First-principles data

* SrLa2O4 (space group Cmcm): r²SCAN La 5d orbital occupancy per atom 1.2, centre of gravity of the occupied La 5d states with respect to the top of the valence band -1.77 eV, La 4f orbital occupancy per atom 0.2, centre of gravity of the occupied La 4f states with respect to the top of the valence band -0.92 eV, O 2p orbital occupancy per atom 4.9, centre of gravity of the occupied O 2p states with respect to the top of the valence band -1.25 eV
* GeNb2O6 (space group C2/c), Zr on Nb's site: the study of a defect (r²SCAN, along one configuration coordinate) defect electron-phonon coupling strength (Huang-Rhys S) 13.1, width of the acceptor-related luminescence band at room temperature 0.59 eV
* Sr4SbAsO (space group I4mm), La on Sr's site, site 4b at 0 0.5 0.16: r²SCAN+rVV10 with HSE06 band edges donor level (0/+) above E_v 1.73 eV, donor level (0/+) below E_c 0.01 eV
* 1T-tin(IV) selenide (space group P-3m1): DFT-LDA mean atomic volume 25 Å³/atom [experiment: volume = 25.73 Å³/atom (diffraction)]
* Mg2SiO4 (space group P-3m1), B substituting for Si, 1 in 6: r²SCAN a 5.917 Å, cell length c 4.745 Å, doped-site bond distance d_avg, averaged over the 4 nearest neighbours 1.495 Å, relative change in mean atomic volume -1.426 %
* PtCd2 (space group Cmcm): GGA-PBEsol (remark: without LO-TO splitting) top zone-centre optical mode 171 cm^-1
* BaAl3(010) surface (space group Cmcm): r²SCAN γ_surf 0.8 J/m^2
* Ba3PtSe2 (space group Immm), absolute temperature 600 K: r²SCAN+rVV10 heat-carrier mean free path (median) 13 nm, κ-weighted median phonon speed 1.5 km/s, median relaxation time of heat-carrying phonons 8.2 ps
* CePu4Co3 (space group P4/mbm): r²SCAN maximum ρλ over the transport axes 32.3 ×10⁻¹⁶ Ω m², degree of spin polarization of the current 10 %
* Zn2As2O7 (zinc pyroarsenate) (space group C2/m): r²SCAN (remark: has imaginary modes) phonon ω_min (imaginary modes negative) -87 cm^-1, maximum phonon wavenumber 1052 cm^-1, highest LO phonon frequency at Γ 1052 cm^-1
* ZnSnAsP (space group R3m), absolute temperature 300 K: r²SCAN heat-carrier mean free path (median) 280 nm, κ-weighted median phonon speed 2.3 km/s, median relaxation time of heat-carrying phonons 110 ps
* TaNb3Mo4 (space group Pmmm): r²SCAN formation energy per atom -0.1 eV atom⁻¹